{"formula": "lithium zinc ruthenium oxide Li₄ZnRuO₆", "sg": "#5", "xc": "r2SCAN meta-GGA", "E_hull [meV/atom]": 32, "crystal binding energy relative to isolated atoms [eV per atom]": 4.31, "density of states at the Fermi level [per eV per atom]": 0.23, "bare Sommerfeld coefficient [mJ/(mol K²)]": 6.4, "density [g/cm3]": 4.52}
{"formula": "vanadium selenide V₂Se₉", "sg": "#15", "xc": "r2SCAN+rVV10", "C_v(50 K) [J/(mol K)]": 92, "C_v(100 K) [J/(mol K)]": 174, "C_v(200 K) [J/(mol K)]": 236, "C_v(298 K) [J/(mol K)]": 256, "C_v(600 K) [J/(mol K)]": 270, "C_v(1000 K) [J/(mol K)]": 273}
{"formula": "VPt3", "sg": "Pm-3m", "xc": "r2SCAN meta-GGA", "C_v(50 K) [J/(mol K)]": 34.0, "C_v(100 K) [J/(mol K)]": 70.4, "C_v(200 K) [J/(mol K)]": 90.8, "C_v(298 K) [J/(mol K)]": 95.6, "C_v(600 K) [J/(mol K)]": 98.8, "C_v(1000 K) [J/(mol K)]": 99.2}
{"formula": "B19 WIr", "sg": "Pmma", "xc": "a learned potential, quasi-harmonic to first order, at constant pressure, without any electrons' part, on a structure that the potential relaxed and DFT didn't", "heat capacity at constant pressure at 300 K by a learned potential [J/(mol K)]": 48.2}
{"formula": "RuRh₂Ga₄ intermetallic", "sg": "#139", "xc": "r2SCAN meta-GGA", "E_hull [meV/atom]": 54, "crystal binding energy relative to isolated atoms [eV per atom]": 4.63, "density of states at the Fermi level [per eV per atom]": 0.51, "bare Sommerfeld coefficient [mJ/(mol K²)]": 8.40, "density [g/cm3]": 9.33}
{"formula": "vanadium tungsten hafnium carbide VWHf₂C₄", "sg": "#166", "xc": "PBEsol+DMFT", "electronic specific heat coefficient C_el/T [mJ/(mol K²)]": 8.024}
{"formula": "cubic sodium molybdate (Na2MoO4)", "xc": "r2SCAN meta-GGA", "C_v(50 K) [J/(mol K)]": 23.1, "C_v(100 K) [J/(mol K)]": 67.2, "C_v(200 K) [J/(mol K)]": 114.8, "C_v(298 K) [J/(mol K)]": 135.8, "C_v(600 K) [J/(mol K)]": 161.0, "C_v(1000 K) [J/(mol K)]": 169.4, "experiment": "heat capacity = 141.7 J/(mol K) (298.15 K, evaluated compilation)"}
{"formula": "Ti₂CoIr₂CuGa₂", "sg": "#115", "xc": "r2SCAN meta-GGA", "E_hull [meV/atom]": 26, "crystal binding energy relative to isolated atoms [eV per atom]": 5.38, "density of states at the Fermi level [per eV per atom]": 0.55, "bare Sommerfeld coefficient [mJ/(mol K²)]": 10.32, "density [g/cm3]": 11.2, "heat of formation with spin-orbit effects included [eV per atom]": -0.636}
{"formula": "W₅SiB₄ glass", "xc": "r2SCAN meta-GGA", "remark": "a learned potential made the glass", "vibrational entropy at 300 K [k_B per atom]": 2.83, "ZPE [meV/atom]": 61.0}
{"formula": "MnCo6As4", "sg": "P-6m2", "xc": "r2SCAN meta-GGA", "E_hull [meV/atom]": 78, "crystal binding energy relative to isolated atoms [eV per atom]": 4.04, "density of states at the Fermi level [per eV per atom]": 0.42, "bare Sommerfeld coefficient [mJ/(mol K²)]": 10.9, "density [g/cm3]": 8.46}
{"formula": "barium gallium niobium oxide Ba₂GaNbO₆", "sg": "#225", "xc": "DFT (PBEsol)", "lowest q = 0 optical phonon frequency ν_opt (minus sign if imaginary) [1/cm]": 125.6, "orientationally averaged electronic relative permittivity ε_r,∞": 5.112, "mean linear thermal expansivity at 300 K [ppm/K]": 9.271, "Gruneisen gamma at 300 K": 1.770, "constant-pressure heat capacity at 300 K [J/(mol K)]": 207.0, "entropy at 298.15 K [J/(mol K)]": 222.7}
{"formula": "LaZn₁₁Al intermetallic", "sg": "#12", "xc": "r2SCAN meta-GGA", "E_hull [meV/atom]": 42, "crystal binding energy relative to isolated atoms [eV per atom]": 2.04, "density of states at the Fermi level [per eV per atom]": 0.22, "bare Sommerfeld coefficient [mJ/(mol K²)]": 6.9, "density [g/cm3]": 7.11}